MnGe₂Te₂F₂ (P4̄m2)
functional: r2SCAN
average manganese spin moment with its induced spin polarisation included: 4.83 μ_B

Co₂Sn₃ (C2/c)
functional: r2SCAN
plasma frequency ωp: 1.67 eV
√⟨v_F²⟩: 2.51 ×10⁵ m/s
interconnect figure of merit ρλ: 49.8 ×10⁻¹⁶ Ω m²
plasma frequency along the direction where it is lowest: 1.18 eV
highest plasma frequency ωp in any direction: 1.98 eV
resistivity × MFP along the best axis: 39.6 ×10⁻¹⁶ Ω m²

BaIBr (barium bromoiodide) (Pnma)
functional: r2SCAN+rVV10
self-trapped hole (STH) level above Ev: 1.43 eV
self-trapping energy for holes: 0.396 eV

Li₃Pd₂Sb (I4₁/amd)
functional: r2SCAN
Li–Li nearest-neighbor distance: 2.68 Å
NN Li–Pd separation: 2.68 Å
NN Pd–Sb separation: 2.68 Å

CuInTeS (Cc)
functional: r2SCAN+rVV10
convex hull distance ΔE_hull: 23 meV atom⁻¹
cohesive energy (E_coh): 3.55 eV/atom
density: 5.61 g/cm³
formation energy E_f calculated with spin–orbit coupling (SOC): -0.456 eV/atom

Ba3Sr4O7 (Immm), O vacancy, site 4j at 0.5 0 0.07
functional: r2SCAN with HSE06 band edges
remark: further charges may be stable
number of unpaired electrons (q = +2): 0.00
number of unpaired electrons (q = +1): 1
number of unpaired electrons (q = 0): 0.00

Li₂C₂ (lithium carbide) (Immm)
functional: r2SCAN
elastic stiffness C11: 80.3 GPa
elastic stiffness C12: 8.6 GPa
elastic stiffness C13: 15.1 GPa
elastic stiffness C22: 167 GPa
elastic stiffness C23: 12.8 GPa
elastic stiffness C33: 89.0 GPa

ThAuSi (P6̄m2), dilute Ga solute
functional: r2SCAN
remark: it replaces Au; with a chemical potential of -1.08 eV for the replaced atom
solution energy relative to the elemental solute: -0.89 eV

Ga₂GeSb (I4̄2d)
functional: r2SCAN+rVV10
total DOS at the Fermi energy calculated with SOC: 0.45 per eV per atom

BaHI (barium hydride iodide) (P4/nmm)
functional: r2SCAN+rVV10
Ba c-axis RMS displacement at 298 K: 0.128 Å
root-mean-square displacement of barium perpendicular to the c axis at 298 K: 0.103 Å
H c-axis RMS displacement at 298 K: 0.174 Å
root-mean-square displacement of hydrogen perpendicular to the c axis at 298 K: 0.172 Å
I c-axis RMS displacement at 298 K: 0.129 Å
root-mean-square displacement of iodine perpendicular to the c axis at 298 K: 0.121 Å

bilayer with PtTe₂ on top of PtSSe
functional: r2SCAN+rVV10 with HSE06 band edges
conduction-band offset (PtTe₂ minus PtSSe): -0.0635 eV

anatase (titanium dioxide), Al–F complex (Al_Ti–F_O)
functional: HSE06
magnetic moment (q = +1): 1 μ_B
magnetic moment (q = 0): 0 μ_B

Zr3Ge (P42/n), (001) surface, ending in Zr (out of ZrGe) over Ge (out of ZrGe), Zr, Zr, Zr, Zr, ZrGe, ZrGe and Zr
functional: r2SCAN
surface energy per unit area: 1.78 J/m^2

PdPt₇ (Fm3̄m)
functional: r2SCAN
remark: metallic, and in good metals electrons carry most of the heat
electronic thermal conductivity from the Wiedemann–Franz law at 300 K: 64 W/m-K
K/G: 4.26
longitudinal speed of sound: 4.08 km s⁻¹
S-wave velocity VS: 1.72 km s⁻¹
average sound velocity: 1.95 km s⁻¹
Debye temperature θD: 234 K
minimum lattice thermal conductivity: 0.68 W/m-K

Er₃Ni₆Si₂ (Im3̄m)
functional: r2SCAN
number of interstitial electrons per formula unit: 0.17

C₆H₆ClN₃O₂ (Pc)
functional: r2SCAN+rVV10
me*: 6.10 m_0

diaspore (AlO(OH)) (Pnma)
functional: r2SCAN+SOC
spin splitting of the valence band: 0.00 meV
linear spin-splitting coefficient for holes: 0.00 eV Å
magnitude of the conduction-band spin splitting: 0.00 meV
spin-splitting parameter α of the conduction band: 0.00 eV Å

AgSnF₆ (P1̄)
functional: r2SCAN
average Bader volume of Ag: 15.2 Å^3
average Bader volume of Sn: 9.3 Å^3
average Bader volume of F: 15.3 Å^3

Ca₅(BO₃)₃F (Cm), (010)-oriented surface
functional: r2SCAN
surface energy per unit area: 1.97 J/m^2

Mg₃₀NiVO₃₂ (P4/mmm), calculated at 300 K
functional: r2SCAN+U
percentage ratio of third-order to harmonic forces under classical thermal sampling: 12
100 × τ_4ph⁻¹/τ_total⁻¹ for heat-carrying modes: 3

HgZn₄S₃Se₂ (Imm2), (010)-oriented surface, film 7.9 angstroms in thickness
functional: r2SCAN
conduction band minimum below the vacuum level: 4.07 eV

orthorhombic Cu₃Sn (100)/cubic PbTe (111) interface
functional: r2SCAN+rVV10
shortest interfacial contact distance: 2.63 Å
interface dipole barrier: 0.687 eV

In2GaAs3 (I-4m2), electrons
functional: HSE06+SOC
Seebeck coefficient at 300 K and a carrier concentration of 1e+18 cm⁻³: -109 μV K⁻¹
Seebeck coefficient at 300 K and a carrier concentration of 1e+19 cm⁻³: -35 μV K⁻¹

NaCu3Ru4O12 (Im-3)
functional: r2SCAN+U
NN Cu–O separation: 1.92 Å
NN Ru–O separation: 1.98 Å
NN Na–O separation: 2.64 Å

ScTaP (Pnma)
functional: r2SCAN
Sc-projected mean phonon frequency: 227 cm^-1
Ta-projected mean phonon frequency: 153 cm^-1
P-projected mean phonon frequency: 307 cm^-1

CO₂ (carbon dioxide) (Pbcn), external pressure of 3 GPa
functional: r2SCAN+D3(BJ)-ATM
mean atomic volume: 11.9 Å^3/atom
observed: CO2 (Pa-3) at ambient pressure: volume = 14.82 Å³/atom (150 K, diffraction)

Ti₂O₃ (titanium(III) oxide) (P1̄)
functional: r2SCAN+U shifted to the HSE06 gap
computed onset–gap separation (E_onset − E_gap): 0.07 eV
direct absorption onset at α = 10 μm⁻¹: 2.07 eV
optical absorption coefficient for vertical transitions at a wavelength of 589 nm: 12 per μm
ideal solar conversion efficiency of a 0.5 micron thick PV cell without phonon-assisted absorption: 26.7 %

SrGa2O4 (P21/c), interstitial H
functional: HSE06
(1-/1+) charge transition level above the VBM: 3.97 eV
(1-/1+) charge transition level below the CBM: 0.60 eV

VPN₃ (Amm2)
functional: r2SCAN
volume dependence of the magnetic moment, ∂ln m/∂ln V: 1.63
modulus of hydrostatic compression: 200 GPa

CuAlTeSe (Cc), F on Te's site, in the growth that favours it most
functional: r2SCAN with HSE06 band edges
remark: further charges may be stable
defect formation energy of the +1 charge state for EF at the valence band edge: 1.40 eV
defect formation energy of the -1 charge state for EF at the valence band edge: 4.19 eV

amorphous Ga75Mg25 oxide
functional: r2SCAN with HSE06's shift
remark: a learned potential made the glass
refractive index at 633 nm: 1.829

RhCu₂Ga (P4/mmm)
functional: BLYP
computed Eg: 0.00 eV